Computed values

crystal & symmetry & system & method & remark & result & experiment \\
\hline
EuGa2Br8 & C2/m & - & r2SCAN+rVV10 & - & energy above hull 8 meV/atom; cohesive energy 3.14 eV/atom; density 4.17 g/cm³ & - \\
RuP & Pnma & - & DFT-r2SCAN & - & density 8.150 g/cm³; mean distance to the nearest neighbour 2.330 Å; lattice constant a 5.519 Å; lattice constant b 3.173 Å; lattice constant c 6.145 Å; mean distance from the Ru site to its 10 nearest neighbours 2.618 Å & density 8.194 g/cm³ (x-ray), a = 5.524, c = 6.128 Å (orthorhombic Pnma, 300 K, powder XRD, on the paper's own axes) \\
ThCr2Si2-type SrRh$_2$As$_2$ & - & uniaxial [001] strain of +2.4% & CHGNet 0.3.0 (machine-learned potential) & - & lowest optical phonon at the zone centre (negative if imaginary) 58.48 cm⁻¹ & - \\
PdVF$_6$ & P$\bar{1}$ & - & r2SCAN+U shifted to the HSE06 gap & - & refractive index at 589 nm (at 51° from a) 1.82; refractive index at 589 nm (at 21° from b) 1.87; refractive index at 589 nm (at 15° from c) 1.92 & - \\
Hg7InS6Cl5 & P-1 & on the r2SCAN+rVV10 structure & LC-ωPBE & - & computed band gap 7.46 eV & Hg7InS6Cl5 (triclinic): band gap 2.54 eV \\
amorphous C80Si20 at 2.629 g/cm³ & - & - & r2SCAN+rVV10 & a learned potential made the glass; this method failed its lab check; its conductivities tend to be low & Allen-Feldman thermal conductivity at 300 K 1.33 W/(m K); thermal diffusivity at 300 K 0.679 mm²/s & - \\
Mo$_2$CSi & P6$_3$/mmc & keeping the Ti$_2$CSi lattice & DFT-r2SCAN & - & mean distance to the nearest neighbour 2.261 Å; mean distance from the Mo site to its 3 nearest neighbours 2.126 Å & - \\
Ca$_3$Ga$_2$Sn$_2$ & Immm & - & DFT-r2SCAN & - & elastic constant (C44) 16.7 GPa; elastic constant (C55) 33.2 GPa; elastic constant (C66) 33.3 GPa & - \\
KTlCl$_4$ & I4$_1$/a & under biaxial strain of +4.5% in the (100) plane & PET-MAD-S 1.6 (machine-learned potential) & - & volume 32.1 Å³ per atom & unstrained KTlCl4 (I41/a): volume 30.33 Å³/atom (diffraction) \\
Ni$_2$Pd$_8$Ag & C2/m & - & DFT-r2SCAN & - & site moments (Ni) 1.22 μB & - \\
GdF3 & Pnma & at 600 K & DFT-r2SCAN & - & median free path (heat carriers) 8.3 nm; median speed (heat carriers) 2.6 km/s; median lifetime (heat carriers) 2.9 ps & - \\
Sn$_2$Se$_3$ & R$\bar{3}$m & - & vdW-DF-cx & - & net moment 0.00 μB per atom & - \\
Cs$_4$Au$_2$BiSb & Amm2 & - & r2SCAN+rVV10 & - & mean phonon frequency (Cs) 51 cm-1; mean phonon frequency (Au) 61 cm-1; mean phonon frequency (Bi) 72 cm-1; mean phonon frequency (Sb) 102 cm-1 & - \\
Si$_3$PH$_9$ & P2$_1$/c & - & r2SCAN+rVV10 & - & electron mass (at 18° from the normal to the bc plane) 0.95 m_e; electron mass (along b) 1.6 m_e; electron mass (at 18° from c) 3.2 m_e & - \\
Sb substituting for Si at the NiSi$_2$(001)/Si(001) interface & - & 1.69·10¹⁴ at./cm² & DFT-r2SCAN & an idealized interface; this method failed its lab check & energy relative to the main interface site (in place of Si, in the interior of NiSi2) 1.23 eV & - \\
C$_{13}$H$_{14}$MnNO$_3$ & C2 & - & r2SCAN+rVV10 shifted to the HSE06 gap & - & onset of direct absorption at 1 per μm 5.25 eV; computed onset above band gap 0.19 eV; onset of direct absorption at 10 per μm 5.50 eV; direct absorption at 589 nm 0.00 per μm; efficiency of an ideal solar cell 0.5 μm thick by direct absorption 0.0 % & - \\
SrRh2(SeO3)4 & P2/m & - & DFT-HSE06 & - & computed band gap 3.25 eV & - \\
Al$_2$Ti$_3$O$_5$ & P$\bar{1}$ & - & r2SCAN+U & - & largest atomic moment 0.91 μB; magnetisation 0.00 T & - \\
NaLiBeF$_4$ & Pnma & - & DFT-r2SCAN & without LO-TO splitting & top optical phonon 893 cm⁻¹ & - \\
CrFe5Al2 & I4/mmm & - & WC & - & density of states within about 0.2 eV of the Fermi level 0.885 states/eV per atom; spin polarisation near the Fermi level 42.09 %; largest spin moment on one atom 2.236 μB & - \\
ScAlCr$_2$S$_6$ & R3 & - & DFT-HSE06 & - & computed band gap 1.56 eV & - \\
InAl4N2Sb3 & R3m & - & PBEsol+D3(BJ) & doubtful & density of states within about 0.2 eV of the Fermi level 0.252 states/eV per atom & - \\
TiNiZn$_5$ & P4/mmm & - & SevenNet-l3i5 (machine-learned potential) & - & volume 15.3 Å³ per atom & - \\
rutile NbO2 & P42/mnm & - & r2SCAN+rVV10 & - & computed band gap 0.00 eV & NbO2 (I41/a): band gap 0.88 eV \\
Cd$_2$GeSiAs$_4$ & I$\bar{4}$ & free carriers (electrons) & r2SCAN + spin-orbit coupling & The undoped crystal's own electrons and holes change the coefficient by 10 μV/K or more up to 10¹⁸ per cm³ at 900 K, and the second set's often at heavier doping and lower temperature too. Those values hang on the gap, and on giving electrons and holes the same relaxation time. r2SCAN usually makes a gap too narrow. HSE06 gives these bands a gap of 1.01 eV & highest power factor over relaxation time (with a coefficient of at least 100 microvolt per K, 300 K) 0.89 ×10¹⁰ W/(m K² s); highest power factor over relaxation time (with a coefficient of at least 100 microvolt per K, 600 K) 3.4 ×10¹⁰ W/(m K² s) & - \\
TiW7 & P4/mmm & - & DFT-r2SCAN & - & states at Fermi level with spin-orbit coupling 0.33 per eV per atom; cohesive energy with spin-orbit coupling 7.29 eV/atom & - \\
Mn$_2$Co$_4$Ga$_2$C & I4/mmm & - & DFT-r2SCAN & - & absorption of a small sphere in water (400 to 700 nm) 12 μm²/μm³; absorption of a small sphere in water (700 to 1350 nm) 5.3 μm²/μm³ & - \\
CaBiTe3 & C2/m & - & vdW-DF3-opt2 & - & mean electron mass 0.35 electron masses & - \\
Pb6STe5 & P-1 & Sb substituting for Pb (next to 1 S and 5 Te), 1 in 12 & DFT-r2SCAN & - & computed widest gap near the Fermi level 0.933 eV; computed gap between filled and empty levels 0.000 eV & - \\
LaInF$_6$ & Fm$\bar{3}$m & under biaxial strain of +1% in the (001) plane & DFT-HSE06 & - & volume 21.8 Å³ per atom & - \\
La$_2$AgGa$_2$ & C2/m & - & DFT-r2SCAN & - & volume 25.6 Å³ per atom & - \\
Zr3Co2Cu3 & P-62m & -1.5% uniaxial strain along [0001] & DFT-r2SCAN & - & volume 15.6 Å³ per atom & - \\